compound & space group & case & observed & functional & remark & result \\
\hline
C$_{16}$H$_{13}$N$_3$O$_2$ & P$\bar{1}$, #2 & - & - & r2SCAN+rVV10 & - & effective electron mass at 4° to the c direction 6.4 m_0; electron effective mass along a direction 10° from [100] 34 m_0 \\
ZnCdTeSe & I2$_1$2$_1$2$_1$, #24 & temperature: 300 K & - & r2SCAN+rVV10 & - & 100 × F$_{cubic}$/F$_{harmonic}$ at classical thermal displacements 23; four-phonon scattering as a percentage of all scattering of heat-carrying phonons 20; percentage contribution of tunneling to thermal conductivity 2 \\
PtSnZrSe$_6$ & P3m1, #156 & - & - & LDA (VWN) & doubtful: the gap is so narrow that the bands may be crossed or inverted & calculated energy band gap 0.05 eV \\
CaCo2GeN & Cmcm & (111) surface & - & r2SCAN & - & surface energy γ 1.56 J/m^2 \\
SnNiMgO$_4$ & P4$_1$22, #91 & double counting: following, bands: r2scan, kelvin: 600 & - & r2SCAN+DMFT at 600 K, paramagnetic & - & band gap of the paramagnetic state from DMFT 3.6 eV; largest long-lived local moment along one axis in paramagnetic DMFT 1.88 μ_B; largest instantaneous local magnetic moment along one axis from DMFT 1.91 μ_B \\
ZnFe$_4$Zr & F$\bar{4}$3m, #216 & - & - & r2SCAN & - & magnetization 1.18 T; degree of spin polarisation at the Fermi energy -65 % \\
BaCdSb2 & I4/mmm & - & - & r2SCAN+rVV10 & - & wavelength of the reflectance dip 720 nm; dip reflectivity R$_{dip}$ 25 % \\
MgMnGeO4 & Imma & - & - & HSE06 & - & largest unsigned sphere-projected magnetic moment among manganese sites 4.18 μ_B \\
Mg6Cu2Ag & Immm & - & - & r2SCAN & - & E$_{form}$ -0.09 eV/atom \\
AlGa$_3$O$_6$ & R$\bar{3}$, #148 & - & Al0.5Ga1.5O3 (alloy, monoclinic beta, C2/m): band gap 5.15 eV (film, XPS energy loss onset) & HSE06 & - & calculated energy band gap 5.31 eV \\
FeSb$_2$F$_8$ & P$\bar{1}$, #2 & - & - & HSE06 & - & high-frequency dielectric constant ε$_∞$ 2.72; RI 1.65; double refraction 0.093; sub-gap reflectivity R 0.060; optical polarizability 13.8 Å³ per formula unit \\
Y$_2$SrBa$_3$Sb$_2$O$_{12}$ & R3, #146 & - & - & HSE06 & - & high-frequency dielectric constant ε$_∞$ 3.75; RI 1.94; double refraction 0.010; sub-gap reflectivity R 0.102; optical polarizability 33.7 Å³ per formula unit \\
SnSc$_2$K$_2$S$_6$ & C2/m, #12 & temperature: 600 K & - & r2SCAN+rVV10 & - & lattice thermal conductivity κ$_L$ of an individual 100 nm crystallite along the a axis 1.5 W m-1 K-1; intragrain lattice thermal conductivity along b for a grain size of 100 nm 1.4 W m-1 K-1; c-axis lattice thermal conductivity of a single 100 nm grain 0.77 W m-1 K-1 \\
Fe$_2$MnF$_8$ & I$\bar{4}$2m, #121 & - & - & r2SCAN+U & - & shear modulus 35.2 GPa; Young's modulus of elasticity 95.3 GPa; Poisson's ratio 0.35; crystal density 4.23 g/cc; bulk modulus 104 GPa; universal anisotropic index 0.26 \\
GeSi$_2$Se$_6$ & C2/c, #15 & - & - & r2SCAN+rVV10 & - & volume per atom 26.0 A^3/atom \\
EuZnGe & P63/mmc & - & - & r2SCAN & - & compression modulus 56 GPa \\
Ir$_3$Y$_2$Si$_5$ & Ibam, #72 & - & - & r2SCAN & - & intraband plasma frequency 2.53 eV; rms Fermi velocity ⟨v_F²⟩^(1/2) 3.47 ×10⁵ m/s; ρ$_0$ × λ 29.6 ×10⁻¹⁶ Ω m²; smallest intraband plasma frequency 2.27 eV; Drude plasma energy (maximum over directions) 2.94 eV; ρ × λ (best axis) 23.7 ×10⁻¹⁶ Ω m² \\
SiTe$_2$(0001)/CrB$_4$(001) junction, coincidence cell 3 & - & - & - & r2SCAN+rVV10 & - & work of separation 1.39 J/m^2; shortest interfacial contact distance 2.27 Å; contact potential across the interface -0.247 eV \\
Ga$_2$Pt$_2$O$_7$ & Fd$\bar{3}$m, #227 & - & - & r2SCAN & - & E$_{hull}$ 107 meV/atom; cohesive energy 4.54 eV/atom; crystal density 9.44 g/cc; SOC-corrected formation energy -1.192 eV/atom \\
KAsP$_2$O$_8$ & R$\bar{3}$, #148 & - & - & r2SCAN & - & r²SCAN energy gap without spin-orbit interaction 4.25 eV \\
Ga$_2$CuAgSe$_4$ & I$\bar{4}$, #82 & - & - & r2SCAN & - & nearest-neighbour Ga–Se distance 2.42 Å; nearest-neighbour Cu–Se distance 2.43 Å; nearest-neighbour Ag–Se distance 2.61 Å \\
AlCuAgMn & F$\bar{4}$3m, #216 & - & - & AM05 & - & magnetic moment 0.91 μ_B/atom \\
CuY$_2$Se & Cmcm, #63 & - & - & r2SCAN & - & crystal density 5.78 g/cc; energy above the lowest-energy combination of other phases 13 meV/atom; cohesive energy 4.81 eV/atom; density of states at the Fermi level 0.52 per eV per atom \\
Na2Hg(CO3)2 & R-3 & - & - & r2SCAN & - & E$_{hull}$ 15 meV/atom; cohesive energy 4.65 eV/atom; crystal density 4.67 g/cc; SOC-corrected formation energy -1.478 eV/atom \\